Calculated properties

| crystal | symmetry | case | functional | result | measured |
|---|---|---|---|---|---|
| BaTiO₃ (barium titanate) | Pm3̄m, cubic | in the unit cell of BaTaO₃ | PBEsol | νH 0.205; longitudinal wave speed cL in a polycrystal 6.586 km/s; vt (polycrystal) 4.012 km/s; Debye temperature from elastic constants 553.9 K | unstrained BaTiO3 (P4mm): Poisson's ratio 0.31 (polycrystal), longitudinal speed of sound 5.5 km/s, transverse speed of sound 3.16 km/s (ceramic, poled, 90° cut to poling axis) |
| Co1 Mn1 Zn2 | I4/mmm, tetragonal | - | PBEsol | νH 0.332 | - |